crystal; symmetry; system; functional; result; experimental value
I₂Pb₂S₃Sn₂; P3̄m1, #164; -; HSE06; computed lowest direct bandgap 1.03 eV; -
As₄O₈Zr₇; P1̄, #2; -; r²SCAN; hole effective mass (harmonic mean over directions) 0.755 mₑ; -
AuBaFTe; Cmme, #67; start: r²SCAN; GW (G0W0 from r2SCAN); computed Eg 2.74 eV; -
AsLa₂LiS₃Sr; Pmn2₁, #31; -; r²SCAN; "ρ_calc 4.21 g/cc; cohesive energy per atom 4.92 eV per atom"; -
AlIn₂P₃; P3̄m1, #164; -; WC+SOC; density of electronic states g(E) within roughly 0.2 eV on either side of the Fermi level 0.460 states/eV per atom; -
MoN₂Zn; P6₃/mmc, #194; -; HSE06; "computed lowest direct bandgap 2.26 eV; ρ_calc 8.05 g/cc; decomposition energy (negative if stable) 13 meV per atom"; -
HNi₁₂; P3̄m1, #164; -; r²SCAN; "ρ_calc 9.12 g/cc; decomposition energy (negative if stable) 20 meV per atom; cohesive energy per atom 4.46 eV per atom; DOS at the Fermi level 1.30 per eV per atom"; -
body-centered cubic Nb; -; -1% uniaxial strain along [110]; GGA-PBEsol; "density of electronic states g(E) within roughly 0.2 eV on either side of the Fermi level 1.481 states/eV per atom; mean Fermi velocity ⟨vF⟩ 5.719 10⁵ m/s; free-carrier plasma energy averaged over all directions 9.438 eV; ρ × λ (directional average) 3.817 10⁻¹⁶ Ω m²; E_strain 0.570 meV per atom; uniaxial stress (+ tensile, − compressive) -0.927 GPa"; unstrained Nb (Im-3m): plasma energy 7.21 eV (from infrared Drude fit, optical), product of resistivity and mean free path 3.72 10⁻¹⁶ Ω m² (the material constant of Mayadas et al.)
F₆MnV; R3̄, #148; -; r2SCAN+U; "max. atomic moment 4.21 μB; magnetisation μ0M 0.00 T; lowest energy among non-FM spin configurations, referenced to FM -3 meV per magnetic atom"; -
Au₄GdLi₂; I4/mmm, #139; -; r²SCAN; net spin moment 1.06 μ_B/atom; -
O₆ReV; P1, #1; -; r2SCAN+rVV10; "G 48.3 GPa; Young's modulus 115 GPa"; -
A15 AuV₃; Pm3̄n, #223; -; GGA-PBEsol; "ρ_calc 10.45 g/cc; DOS at the Fermi level 1.90 per eV per atom"; -